Calculated properties

compound, space group, experiment, method, remark, result
Co₁₂Ti₂P₇, "P-6, hexagonal", -, r2SCAN meta-GGA, -, largest local moment 1.22 Bohr magnetons; net magnetization 0.37 T; magnitude of the spin polarisation P at the Fermi energy 35 %; energetic preference for ferromagnetism over the lowest-lying alternative ordering 72 meV per magnetic atom
Ce3Rh7Sb4, C2/m, -, r2SCAN meta-GGA, the magnetic order is undecided, largest local moment 0.95 Bohr magnetons; net magnetization 0.05 T; magnitude of the spin polarisation P at the Fermi energy 5 %
Sc4As3, I-43d, -, r2SCAN meta-GGA, -, largest local moment 0.38 Bohr magnetons; net magnetization 0.22 T; magnitude of the spin polarisation P at the Fermi energy 28 %; energetic preference for ferromagnetism over the lowest-lying alternative ordering 10 meV per magnetic atom
VCuO₃, "R3c, rhombohedral", -, r²SCAN+U, -, largest local moment 0.63 Bohr magnetons; net magnetization 0.00 T; magnitude of the spin polarisation P at the Fermi energy 100 %
Ni₅Ca, "P6/mmm, hexagonal", -, r2SCAN meta-GGA, -, largest local moment 0.63 Bohr magnetons; net magnetization 0.38 T; magnitude of the spin polarisation P at the Fermi energy 69 %; energetic preference for ferromagnetism over the lowest-lying alternative ordering 30 meV per magnetic atom
eta-carbide-type Pd₂Zr₄O, -, -, r2SCAN meta-GGA, the magnetic order is undecided, largest local moment 0.10 Bohr magnetons; net magnetization 0.08 T; magnitude of the spin polarisation P at the Fermi energy 44 %; energetic preference for ferromagnetism over the lowest-lying alternative ordering 1 meV per magnetic atom
RhAg₂SiSe₅, "P-1, triclinic", -, r²SCAN+rVV10, the magnetic order is undecided, largest local moment 0.15 Bohr magnetons; net magnetization 0.00 T; magnitude of the spin polarisation P at the Fermi energy 57 %; energetic preference for ferromagnetism over the lowest-lying alternative ordering 2 meV per magnetic atom
Cu2NiWO5, P-1, -, r²SCAN+U, -, largest local moment 1.67 Bohr magnetons; net magnetization 0.00 T; energetic preference for ferromagnetism over the lowest-lying alternative ordering -4 meV per magnetic atom
V₂In₂O₇, "Pnma, orthorhombic", -, r²SCAN+U, -, largest local moment 0.81 Bohr magnetons; net magnetization 0.19 T; energetic preference for ferromagnetism over the lowest-lying alternative ordering 3 meV per magnetic atom
MnNiMgF₆, "P-42₁m, tetragonal", -, r²SCAN+U, -, largest local moment 4.23 Bohr magnetons; net magnetization 0.00 T; energetic preference for ferromagnetism over the lowest-lying alternative ordering -8 meV per magnetic atom
Ni2Cr2Se5, C2/m, -, r²SCAN+rVV10, -, largest local moment 2.87 Bohr magnetons
MoRhTe₄, "Pmn2₁, orthorhombic", -, r²SCAN+D4, the magnetic order is undecided, largest local moment 0.97 Bohr magnetons; net magnetization 0.08 T; magnitude of the spin polarisation P at the Fermi energy 42 %; energetic preference for ferromagnetism over the lowest-lying alternative ordering 3 meV per magnetic atom
MgVO2, C2/m, -, r²SCAN+U, -, largest local moment 2.17 Bohr magnetons; net magnetization 0.00 T; energetic preference for ferromagnetism over the lowest-lying alternative ordering -237 meV per magnetic atom
Mn₃TlRbTe₄, "Pbam, orthorhombic", -, r²SCAN+rVV10, -, largest local moment 4.28 Bohr magnetons; net magnetization 0.00 T; energetic preference for ferromagnetism over the lowest-lying alternative ordering -236 meV per magnetic atom
PtFe₇N₂, "Fm-3m, cubic", -, r2SCAN meta-GGA, -, largest local moment 3.12 Bohr magnetons; net magnetization 2.04 T; magnitude of the spin polarisation P at the Fermi energy 46 %; energetic preference for ferromagnetism over the lowest-lying alternative ordering 94 meV per magnetic atom
LiCrP₂O₇ (lithium chromium pyrophosphate), "P2₁, monoclinic", -, r²SCAN+U, the magnetic order is undecided, largest local moment 2.43 Bohr magnetons; net magnetization 0.28 T; energetic preference for ferromagnetism over the lowest-lying alternative ordering 0.0 meV per magnetic atom
Co₃Fe₃Si₂, "R3m, rhombohedral", "Fe1.5Co1.5Si (alloy, Fm-3m): saturation moment per atom 1.405 μB (1.8 K, SQUID magnetometry)", r2SCAN meta-GGA, -, largest local moment 2.96 Bohr magnetons; net magnetization 1.48 T; magnitude of the spin polarisation P at the Fermi energy 100 %; energetic preference for ferromagnetism over the lowest-lying alternative ordering 87 meV per magnetic atom
Cr₃VB₈, "R-3m, rhombohedral", -, r2SCAN meta-GGA, -, largest local moment 0.81 Bohr magnetons; net magnetization 0.00 T; magnitude of the spin polarisation P at the Fermi energy 0.00 %; energetic preference for ferromagnetism over the lowest-lying alternative ordering -13 meV per magnetic atom
CrAgF₄, "P2₁/c, monoclinic", -, r2SCAN meta-GGA, -, largest local moment 2.36 Bohr magnetons; net magnetization 0.00 T; energetic preference for ferromagnetism over the lowest-lying alternative ordering -11 meV per magnetic atom
IrFeCuS₄, "Imma, orthorhombic", -, r2SCAN meta-GGA, -, largest local moment 1.98 Bohr magnetons; net magnetization 0.00 T; magnitude of the spin polarisation P at the Fermi energy 0.00 %; energetic preference for ferromagnetism over the lowest-lying alternative ordering -5 meV per magnetic atom
orthorhombic CuGeO3, Pmma, -, r²SCAN+U, -, largest local moment 0.73 Bohr magnetons; net magnetization 0.00 T; energetic preference for ferromagnetism over the lowest-lying alternative ordering -15 meV per magnetic atom
Ga₂CoFe, "P4/mmm, tetragonal", -, r2SCAN meta-GGA, -, largest local moment 2.29 Bohr magnetons; net magnetization 0.00 T; magnitude of the spin polarisation P at the Fermi energy 0.00 %
In₂RhCo₃Ti₂, "P-4m2, tetragonal", -, r2SCAN meta-GGA, -, largest local moment 1.53 Bohr magnetons; net magnetization 0.00 T; magnitude of the spin polarisation P at the Fermi energy 0.00 %; energetic preference for ferromagnetism over the lowest-lying alternative ordering -59 meV per magnetic atom
HfNiS₃, "P-31c, trigonal", -, r²SCAN+rVV10, -, largest local moment 1.35 Bohr magnetons; net magnetization 0.00 T; energetic preference for ferromagnetism over the lowest-lying alternative ordering -124 meV per magnetic atom